Q: What does r2SCAN meta-GGA give for the (010) surface of Cs2Al2As2O7 (Imm2) (ending in half a plane of Cs2O over AlO)?
A: The out-of-plane displacement of outer oxygen atoms (positive away from the slab centre) is -0.16 Å and the out-of-plane displacement of outer cesium atoms (positive away from the slab centre) is 0.07 Å.

Task: estimate the G0W0 from r2SCAN, before the exciton result for Ta3O6N (Cm, monoclinic).
Answer: calculated fundamental gap from G0W0 without electron–hole interaction 3.59 eV

Task: estimate the r2SCAN+D3(BJ) result for NbWS3Se (P3m1, trigonal).
Answer: lattice parameter a 3.282 Å, unit-cell parameter c 24.82 Å, density ρ 6.479 g/cm^3 and mean nearest-neighbour (NN) spacing 2.458 Å

Q: What does r2SCAN meta-GGA give for Fe2AlS4 (Fd-3m, cubic)?
A: The density ρ is 3.49 g/cm^3, the formation energy ΔEcp relative to the most competing phases is 74 meV/atom, the cohesive energy Ec is 4.26 eV atom⁻¹ and the DOS at EF is 0.65 per eV per atom.

Q: What does r2SCAN meta-GGA give for NiAsO2 (P2/c)?
A: The volume per atom is 11.5 Å³/atom.

Q: What does r2SCAN meta-GGA give for hole self-trapping in Sr2GaNbO6 (I4/m, tetragonal)?
A: The self-trapping energy EST is 0.39 eV, the trap level above the valence band edge is 1.46 eV, the lattice distortion energy is 1.07 eV and the barrier height for site-to-site hopping is 0.24 eV.

Task: estimate the r2SCAN meta-GGA result for Sr3Al2Ge2 (Immm).
Answer: G 33 GPa and Young's modulus (Y) 79 GPa

Task: estimate the r2SCAN+rVV10 result for Ag2SnTe2S (Cmc21, orthorhombic) (at 300 K).
Answer: lattice component of thermal conductivity (κl) 0.43 W m⁻¹ K⁻¹, isotope-pure lattice thermal conductivity (LTC) 0.43 W m⁻¹ K⁻¹, lattice thermal conductivity at a crystallite size of 100 nm 0.35 W m⁻¹ K⁻¹, lattice component of thermal diffusivity 0.32 mm²/s, CV 1.35 MJ/(m³ K) and anharmonic phonon linewidth as a percentage of phonon frequency (weighted by heat capacity) 7.7

Q: What does r2SCAN meta-GGA give for LiFeIr2 (I4/mmm, tetragonal) (no spin)?
A: The density ρ is 15.13 g/cm^3, the cohesive energy Ec is 4.89 eV atom⁻¹ and the DOS at EF is 1.453 per eV per atom.

Task: estimate the HSE06 hybrid DFT result for Cu5SbCl12 (C2/m, monoclinic).
Answer: highest Cu on-site moment magnitude within atom-centered spheres 0.66 μ_B and highest Cl on-site moment magnitude within atom-centered spheres 0.14 μ_B

Q: What does r2SCAN meta-GGA give for the (100) surface of Ti7TaC8 (Fm-3m) (ending in Ti3TaC4 over Ti4C4 and, on the other side, ending in Ti4C4 over Ti3TaC4)?
A: The avg. surface energy γs is 1.75 J/m^2 and the mean tensile surface stress τ (in-plane average) is 3.7 N/m.

Task: estimate the r2SCAN+rVV10 result for K2VAs2 (Ibam, orthorhombic).
Answer: V–As nearest-neighbor distance 2.41 Å and K–As nearest-neighbor distance 3.34 Å

Task: estimate the r2SCAN with spin–orbit coupling result for Rb4US5 (I4/m, tetragonal).
Answer: valence-band spin-splitting energy 0.00 meV, spin-splitting coefficient αVB 0.00 eV Å, conduction-band spin splitting Δc 0.00 meV and SOC-induced spin-splitting parameter α (conduction band) 0.00 eV Å

Q: What does r2SCAN meta-GGA give for anatase (titanium dioxide)?
A: The direction-averaged lattice contribution to the thermal conductivity at 300 K is 12.23 W m⁻¹ K⁻¹, the basal-plane (⊥ c) lattice thermal conductivity at T = 300 K is 14.08 W m⁻¹ K⁻¹ and the lattice thermal conductivity (κxx + κyy + κzz)/3 at 300 K with one isotope per element is 12.28 W m⁻¹ K⁻¹.
Experimentally, TiO2 (I41/amd) has a thermal conductivity of 13.9 W/(m K) (film, 345 nm, in the basal plane, 295 K, beam-offset time-domain thermoreflectance). Experimentally, TiO2 (anatase, I41/amd) has a thermal conductivity of 5.7 W/(m K) (300 nm polycrystalline sputtered film, through-thickness, electrical conductivity below 3 S/m, pulsed light heating thermoreflectance).

Task: estimate the r2SCAN meta-GGA result for LaIrCN (P4/nmm, tetragonal).
Answer: density of states at the Fermi level 0.26 per eV per atom

Task: estimate the r2SCAN meta-GGA result for Ca5LaN4 (C2/m, monoclinic).
Answer: cohesive energy Ec 4.32 eV atom⁻¹ and density ρ 3.20 g/cm^3

Q: What does r2SCAN+U give for Cs3Rb3NiF8 (R-3m, rhombohedral)?
A: The site-resolved magnetic moment (Ni) is 1.77 μ_B.

Q: What does r2SCAN meta-GGA give for the (110) surface plane of AgNb3O8 (Ibam, orthorhombic) (outermost layer O, subsurface O and 2 O, from the bulk band edges)?
A: The valence band maximum below the vacuum level is 7.54 eV.

Task: estimate the r2SCAN meta-GGA result for ScPt2B (P6222, hexagonal).
Answer: G 52.7 GPa, Young's modulus (Y) 145 GPa, Poisson ratio 0.37, density ρ 12.3 g/cm^3, bulk modulus (K) 190 GPa and universal elastic anisotropy index 0.15

Q: What does r2SCAN meta-GGA give for Si (100) contacted by Ni3Si, with segregated Al?
A: The interfacial energy σ is 0.65 J/m^2.

Task: estimate the r2SCAN+rVV10 result for TiNb2S6 (C2/m).
Answer: Bader partial charge averaged over Ti sites 1.80 e, Bader partial charge averaged over Nb sites 1.86 e and Bader partial charge averaged over S sites -0.92 e

Task: estimate the r2SCAN meta-GGA result for EuSiTeO6 (P312, trigonal).
Answer: Eu-site Vzz -14.3 ×10²¹ V/m², (Vxx − Vyy)/Vzz at the Eu site 0.07, modulus of the europium nuclear quadrupole coupling e²Qq/h 313 MHz, highest NQR transition frequency for Eu 93.9 MHz, Si-site Vzz 0.12 ×10²¹ V/m² and (Vxx − Vyy)/Vzz at the Si site 0.02

Task: estimate the r2SCAN meta-GGA result for Cr3Ga (Pm-3n, cubic).
Answer: Cr 3d orbital occupancy per atom 5.0, occupied Cr 3d band center relative to the Fermi level -2.52 eV, Ga 4s orbital occupancy per atom 1.2, occupied Ga 4s band center relative to the Fermi level -7.63 eV, Ga 4p orbital occupancy per atom 2.7 and occupied Ga 4p band center relative to the Fermi level -3.45 eV

Task: estimate the r2SCAN meta-GGA result for Cd3Mg2Te5 (I-4m2).
Answer: enthalpy of formation -0.76 eV atom⁻¹

Q: What does r2SCAN with HSE06 band edges give for tin on the arsenic site in chalcopyrite BeSnAs2 (in the growth that favours it most)?
A: The formation energy in the +2 charge state with the Fermi level at the valence band maximum is 2.09 eV, the formation energy in the +1 charge state with the Fermi level at the valence band maximum is 1.25 eV, the formation energy in the 0 charge state with the Fermi level at the valence band maximum is 1.31 eV and the formation energy in the -1 charge state with the Fermi level at the valence band maximum is 1.82 eV.

Task: estimate the r2SCAN meta-GGA result for double hexagonal close-packed cerium.
Answer: average Bader volume of Ce 25.8 Å3

Task: estimate the r2SCAN meta-GGA result for YInO3 (R-3c).
Answer: O 2p orbital occupancy per atom 5.0 and DOS-weighted average of E − E_VBM over occupied O 2p states -1.81 eV

Q: What does HSE06 with spin–orbit coupling give for n-type conduction in BiIrS (P213, cubic)?
A: The 900 K Seebeck coefficient when doped to 1e+18 carriers per cubic centimeter is -693 μV/K, the 900 K Seebeck coefficient when doped to 1e+19 carriers per cubic centimeter is -564 μV/K, the 900 K Seebeck coefficient when doped to 1e+20 carriers per cubic centimeter is -369 μV/K and the 900 K Seebeck coefficient when doped to 1e+21 carriers per cubic centimeter is -188 μV/K.

Q: What does r2SCAN meta-GGA give for FeNiRh4Al2 (P4/mmm, tetragonal)?
A: The calculated electronic band gap is 0.00 eV.

Q: What does revTPSS give for Ba2Ag2Bi2Se3S3 (Pm, monoclinic) (remark: doubtful: it includes the strain energy of another functional's geometry)?
A: The enthalpy of formation is -0.94 eV atom⁻¹.

Q: What does HSEsol give for rutile FeF2 (P42/mnm)?
A: The enthalpy of formation is -2.56 eV atom⁻¹.
Measurements on it find a formation enthalpy of -706 kJ/mol (TiO2 type).

Q: What does r2SCAN meta-GGA give for Rh4SnGe3 (Pm, monoclinic)?
A: The DOS at EF with SOC is 0.49 per eV per atom.